First-principles data

- orthorhombic thorium niobium carbide (ThNbC₂) in Pnma: r²SCAN real part of the dielectric constant at a wavelength of 633 nm 8.2, imaginary part of the dielectric function at 633 nm 16
- CdZn4Te4S in Imm2, interstitial H: r2SCAN+rVV10 with HSE06 band edges charge-state transition level (+1/−1) referenced to the VBM 1.06 eV, charge-state transition level (+1/−1) under the CBM 0.95 eV
- Y6Co4NiPd in I4/mmm, -2.4% uniaxial strain along [100]: r²SCAN mean density of states in a window of roughly ±0.4 eV centred on EF 0.450 states/eV per atom, degree of spin polarisation around EF 21.20 %, maximum local spin moment 1.354 Bohr magnetons, E_strain 4.350 meV/atom, uniaxial stress σ (positive in tension) -2.946 GPa
- orthorhombic intermetallic RuAl₂ in Fddd, Ag substitutional on Al (Ag_Al), 1 in 16: GGA-PBEsol energy of substitution 2.50 eV
- monoclinic GeSi₄C₅ in Cm: GFN1-xTB (tight binding) (remark: without LO-TO splitting) highest optical phonon frequency at Γ 743 1/cm
- tetragonal BaHgSbH in P4/nmm: r²SCAN formation energy from the elements -0.59 eV atom⁻¹
- hexagonal Ru(0001) on top of orthorhombic antiperovskite Sr₃SiO(100): r2SCAN+rVV10 (remark: this method failed a lab check: work of separation) interfacial work of separation 1.86 J/m2
- orthorhombic barium calcium zinc arsenide (BaCaZnAs₂) in Cmc2₁, at 600 K: r2SCAN+rVV10 lattice thermal conductivity κL in the a direction 1.6 W/m-K, phonon thermal conductivity along b 0.96 W/m-K, κph ∥ c 1.1 W/m-K
- Ti3GeC2 in P63/mmc: vdW-DF2 modulus of elasticity in shear (isotropic) 106 GPa, tensile modulus (isotropic) 258 GPa, Poisson coefficient ν in the isotropic approximation 0.212, elastic stiffness coefficient c11 304 GPa, elastic stiffness coefficient c12 80.3 GPa, elastic stiffness coefficient c13 74.2 GPa; vs observed: shear modulus = 142 GPa (300 K, ultrasonic pulse echo), Young's modulus = 340 GPa (300 K, ultrasonic pulse echo), Poisson's ratio = 0.196 (300 K, resonant ultrasound spectroscopy)
- Ba3Sn2MoO9 in C2/m: r2SCAN+U me* 3.10 mₑ
- orthorhombic intermetallic VFeRhPt in Pmmm, +1% uniaxial strain along [001]: GGA-PBEsol (remark: doubtful) lowest q = 0 optical phonon frequency ν_opt (minus sign if imaginary) 105.1 1/cm
- orthorhombic HgSO₄ in Pmn2₁, mobile electrons: HSE06+SOC thermopower at room temperature for a doping level of 1e+18 cm⁻³ -375 uV/K, thermopower at room temperature for a doping level of 1e+19 cm⁻³ -187 uV/K, thermopower at room temperature for a doping level of 1e+20 cm⁻³ -56 uV/K
- orthorhombic intermetallic Cu₃Ag in Pmma: r²SCAN Tc (μ* = 0.10) 0.00 K, Tc (μ* = 0.16) 0.00 K
- tetragonal InGaAs₂(100) [zincblende (110)] on top of trigonal HfSe₂(0001): r2SCAN+rVV10 interfacial work of separation 0.24 J/m2, shortest distance across the interface 3.27 Å, interfacial dipole shift -0.26 eV
- tetragonal barium platinum antimonide (BaPtSb) in I4₁md: r2SCAN+rVV10 unscreened Drude plasma energy 3.11 eV, minimum unscreened ħω_p over polarizations 2.65 eV, lowest plasmon energy 11.99 eV, Q_LSP (−ε′/ε″) at 633 nm 0.38, αs (opaque sample) 56 %, T_vis of a 10 nm film 49 %
- monoclinic C₁₄H₁₄N₈NiO₂ in P2₁/c: r2SCAN+rVV10 shifted to the HSE06 gap direct absorption onset at α = 1 μm⁻¹ 3.05 eV, calculated absorption onset relative to the band gap 0.16 eV, direct absorption onset at α = 10 μm⁻¹ 3.83 eV, direct optical absorption coefficient α at λ = 589 nm 0.00 per μm, maximum theoretical PV efficiency for a 0.5-micrometer-thick absorber (direct absorption only) 3.8 %